When TiReTc₂ in P4/mmm is calculated with PBE, the V/N is 14.8 A^3/atom.
When β-Li₂Te₂O₅ is calculated with r2SCAN, the V/N is 14.4 A^3/atom. When it is measured, the volume is 14.24 Å³/atom (diffraction).
We ran r2SCAN+U on Mn₅H₂F₈ in I4₁md and found that its V/N is 12.7 A^3/atom.
We ran r2SCAN on Mg₃IrO₆ in R3̄ and found that its V/N is 10.8 A^3/atom.
When Ba₃Cu₂S₂F₄ in Fmmm is calculated with r2SCAN, the V/N is 20.6 A^3/atom.
We ran r2SCAN on TiN (under 3 GPa) and found that its V/N is 9.4 A^3/atom. As measured, TiN (Fm-3m) at ambient pressure has a volume of 9.51 Å³/atom (diffraction).
When Rb2HgNiF6 in P4/mmm is calculated with r2SCAN+U, the V/N is 16.3 A^3/atom.
When Na3SbAs2Cl2 in Fmm2 (at 4.5 GPa) is calculated with LDA, the V/N is 20.1 A^3/atom.
When Ti₂Cd in I4/mmm is calculated with vdW-DF-C09, the V/N is 17.7 A^3/atom. Measurements on Ti2Cd (I4/mmm) find a volume of 18.36 Å³/atom (diffraction).
We ran r2SCAN on AlB2-type CrB₂ and found that its V/N is 7.8 A^3/atom. Measurements on it find a volume of 7.82 Å³/atom (diffraction).
We ran r2SCAN on RbLi₂ScF₆ in R3m and found that its V/N is 14.6 A^3/atom.
When CaTcO₄ in I4₁/a is calculated with r2SCAN, the V/N is 12.9 A^3/atom.
When CaC₂ in I4/mmm (under biaxial strain of +0.8% in the (100) plane) is calculated with PET-OMAD-S (machine-learned potential), the V/N is 15.6 A^3/atom. Experiment gives unstrained CaC2 (P-1) a volume of 16.32 Å³/atom (diffraction).
When VNbCB in P3m1 is calculated with PET-MAD-S 1.6 (machine-learned potential), the V/N is 10.5 A^3/atom.
When Cs₂BaEuCl₆ in Cmc2₁ is calculated with PBE, the V/N is 41.0 A^3/atom.
When YMgGe in P6₃/mmc is calculated with PET-OMat-S (machine-learned potential), the V/N is 21.8 A^3/atom.
We ran r2SCAN on Ca₂N₂(CN₂) in C2/m and found that its V/N is 13.7 A^3/atom.
When Zr₂Ni in I4/mcm is calculated with MACE-MPA-0 (machine-learned potential), the V/N is 18.7 A^3/atom. Experimentally, it has a volume of 18.32 Å³/atom (diffraction).
When RhAg in P3m1 is calculated with r2SCAN, the V/N is 15.4 A^3/atom.
When Pt₂GeSi in P4/mmm is calculated with PET-OMat-S (machine-learned potential), the V/N is 15.8 A^3/atom.
We ran rigid-ion Morse (force field) on ringwoodite (Mg₂SiO₄) (uniaxial [001] strain of +0.8%) and found that its V/N is 9.7 A^3/atom. As measured, unstrained Mg2SiO4 (Fd-3m) has a volume of 9.36 Å³/atom (diffraction).
When CuI in Cmcm is calculated with revPBE, the V/N is 28.1 A^3/atom. As measured, CuI (F-43m) has a volume of 27.74 Å³/atom (diffraction).
When Cs₆PdAu₄H₁₈ in P4/nmm is calculated with r2SCAN+rVV10, the V/N is 18.3 A^3/atom.
When UNiC2 in Amm2 is calculated with r2SCAN, the V/N is 12.4 A^3/atom.